Benchmark for orthorhombic perovskite LaScO3

Static dielectric constant. In the lab it is 30 (298 K). Calculations give 28.2 with r2SCANh, 29.16 with r2SCAN+D3(BJ)-ATM, 28.3 with DFT-HSE06, 31.34 with DFT-PBEsol and 30 with DFT-r2SCAN.

Band gap. In the lab it is 6.0 eV (onset of optical conductivity). Calculations give 4.45 eV with MS2, 3.97 eV with DFT-PBE, 7.19 eV with DD-RSH-CAM with spin-orbit coupling, on the r2SCAN structure, 4.57 eV with mBJ, on the r2SCAN structure, 3.89 eV with DFT (LDA), 6.67 eV with GW (G₀W₀@r2SCAN), 3.93 eV with DFT-PBEsol, 4.48 eV with PBEsol with its own U and V, on the r2SCAN structure, 3.87 eV with rVV10, 3.95 eV with PBE+D3, 4.50 eV with DFT-r2SCAN, 5.86 eV with DFT-HSE06, 6.63 eV with PBE0 and 6.87 eV with GW (G₀W₀@HSE06).